Sc6Se5S [C2/m] by DFT (r2SCAN) → V_zz at the S nucleus 0.12 ×10²¹ V/m², S-site field-gradient asymmetry parameter 0.33, S quadrupolar coupling constant C_Q (absolute value) 0.204 MHz, highest NQR transition frequency for S 0.104 MHz
tetragonal MgHfN2 [No. 141] by GW (G0W0@r²SCAN) → theoretical band gap E_g 1.9 eV
tetragonal LaBiS [No. 129] by DFT (r2SCAN) → ħω_p 5.1 eV, ⟨v_F²⟩^(1/2) 1.49 ×10⁶ m/s, N(E_F) for both spins 0.13 per eV per atom, electron-phonon interaction constant λ_el-ph 0.25, transport EPC parameter 0.32, phonon energy ħω where cumulative λ_tr(ω) reaches λ_tr/2 13 meV
EuZrS3 [Pnma], at 300 K by DFT (r2SCAN) → lattice thermal conductivity (κ_l) along [100] 2.4 W m-1 K-1, κ_ph ∥ b 2.0 W m-1 K-1, κ_L,c 2.0 W m-1 K-1
tetragonal Rh3CuAl2 [No. 123] by DFT (r2SCAN) → ΔE_f -0.8 eV/atom
Cu2ZnBr4 [I-42m] by DFT (PBEsol) → lowest Γ-point phonon frequency excluding acoustic modes (imaginary reported as negative) 51.59 1/cm
tetragonal LaCo2GeB [No. 107] by DFT (r2SCAN) → unscreened free-carrier plasma energy ħω_p 3.25 eV, smallest principal value of unscreened ħω_p 2.63 eV, energy of the lowest-lying plasmon 13.53 eV, solar absorptance at zero transmittance 48 %, visible light transmittance of a 10 nm film 31 %, hyperbolic window width 0.00 eV
GeSb4Se7 [P-3m1], at 8 GPa by rev-vdW-DF2 → theoretical band gap E_g 0.0 eV
delafossite CuInO2 [R-3m], interstitial In by r²SCAN with HSE06 band edges (remark: further charges may be stable) → spectral width of the emission at T = 300 K (e⁻ capture, initial q = +2) 0.29 eV
tetragonal Fe3Rh2Pd [No. 123] by DFT (r2SCAN) → electron occupation of the 3d subshell per iron atom 6.4, E_F-referenced center of mass of the occupied Fe 3d partial DOS -3.82 eV, electron occupation of the 4d subshell per rhodium atom 8.4, E_F-referenced center of mass of the occupied Rh 4d partial DOS -3.09 eV, electron occupation of the 4d subshell per palladium atom 9.4, E_F-referenced center of mass of the occupied Pd 4d partial DOS -3.61 eV
NdBi2O4I [P4/mmm], Te on I's site by r²SCAN with HSE06 band edges (remark: 4f levels left out) → (0/-) defect level above the top of the valence band 1.19 eV, (0/-) defect level below the bottom of the conduction band 0.86 eV
MgIn2Te4 [P-42m] by r²SCAN+rVV10 and r²SCAN → square of the largest thickness-shear coupling factor k 1.5 %, largest effective e_31 of a substrate-clamped film 0.20 C/m2, maximum harvesting FOM (e_31,f)²/(ε_0ε_r) 0.46 GPa
monoclinic ordered Sn0.125Ge0.125Si0.75 [No. 5], C2 order by GFN1-xTB (tight binding) → V/N 23 Å³/atom
trigonal RaMgPH [No. 156] by DFT (r2SCAN) → ΔE_f -0.9 eV/atom
rhombohedral Co2(SO4)3 [No. 167] by r²SCAN+U → ⟨q_Bader⟩(Co) 1.91 e, ⟨q_Bader⟩(S) 4.15 e, ⟨q_Bader⟩(O) -1.36 e
tetragonal Ac2AgO4 [No. 139] by DFT (r2SCAN) → electron occupation of the 2p subshell per oxygen atom 4.7, E_F-referenced center of mass of the occupied O 2p partial DOS -1.94 eV
orthorhombic Rb2S5 [No. 19], at 300 K by r²SCAN+rVV10 → Λ_median of heat-carrying phonons 9.1 nm, median velocity of the phonons responsible for heat conduction 1.5 km/s, median relaxation time τ of the heat carriers 5.5 ps
Pd(BF4)2 [C2/m] by r²SCAN+rVV10 → hole effective mass along [001] 5.8 m₀, hole effective mass along a* 44 m₀
MgRu2Ga2 [P4/mbm], 99Ru Mössbauer spectrum by DFT (r2SCAN) → chemical isomer shift of Ru relative to ruthenium metal -0.62 mm/s, Ru Mössbauer quadrupole coupling constant e²qQ 0.16 mm/s, V_zz at the Ru nucleus 2.02 ×10²¹ V/m², Ru-site field-gradient asymmetry parameter 0.77
monoclinic Fe2(OH)3Cl [No. 12] by r²SCAN+U → Curie–Weiss temperature -17 K
Ca4N2ClI [R-3m], -1.2% biaxial strain in the (11-20) plane by DD-RSH-CAM+SOC → theoretical band gap E_g 3.8 eV
Ag2CuPS4 [I-4] by DFT (r2SCAN) → upper limit of the phonon spectrum 510 1/cm, highest longitudinal-optic mode frequency at the Brillouin zone centre 507 1/cm, average phonon frequency ⟨ω⟩ 207 1/cm, Θ_D from the first moment of the phonon DOS 397 K, width of the widest forbidden frequency range between phonon bands 87 1/cm, E_ZPE 38.4 meV/atom
monoclinic Al2Ge2O7 (110) on a cubic CdS (110) substrate by r²SCAN+rVV10 with HSE06 band edges → valence band lineup (Al2Ge2O7 measured from CdS) -1.70 eV, conduction band lineup (Al2Ge2O7 measured from CdS) 1.85 eV
TlCoAsCl6 [P312] by r²SCAN+U+rVV10 → magnetic moment at the Co site 2.67 Bohr magnetons, magnetic moment at the Cl site 0.03 Bohr magnetons
tetragonal KAgAl2S4 [No. 121] by hybrid DFT (HSE06) → theoretical band gap E_g 2.9 eV
LaNiRhGaSn [P4/nmm] by DFT (r2SCAN) → hyperbolic window width 0.00 eV, average imaginary part of the interband relative permittivity (800–2500 nm) 29
C3H5N [Pnma] by r²SCAN+rVV10 → V/N 9 Å³/atom; vs expt.: volume 10.02 Å³/atom (100 K, diffraction)
orthorhombic CaGd2O4 [No. 63] by DFT (r2SCAN) → hole effective mass along [001] 0.85 m₀, hole eff. mass (a direction) 10 m₀, effective mass of holes in the b direction 14 m₀
rhombohedral Sr3ZnPdO6 [No. 167], at 300 K by DFT (r2SCAN) → 100 × F_cubic/F_harmonic at classical thermal displacements 15, percentage contribution of four-phonon processes to the scattering of heat-carrying phonons 11, off-diagonal contribution to lattice thermal conductivity in percent 24
Ta5Mo [Cmmm] by SevenNet-0 (machine-learned potential) → polycrystalline shear modulus in the Voigt-Reuss-Hill approximation 22.12 GPa, Hill-averaged Young's modulus 64.13 GPa, Poisson's ratio (Voigt–Reuss–Hill average) 0.450, polycrystalline longitudinal elastic wave velocity v_l 3.937 km/s, S-wave velocity of the polycrystalline material 1.192 km/s, Debye temperature Θ_D from the average sound velocity 154.9 K
cubic CaIrP [No. 198], (001)-oriented surface, 9.2 Å film by HSE12s → average DOS within approximately ±0.2 eV of the Fermi level 0.470 states/eV per atom
orthorhombic Ce2AcCuN4 [No. 63] by DFT (r2SCAN) → theoretical smallest valence-to-conduction band separation at the same k-point 1.23 eV, theoretical energy gap including spin-orbit interaction 1.18 eV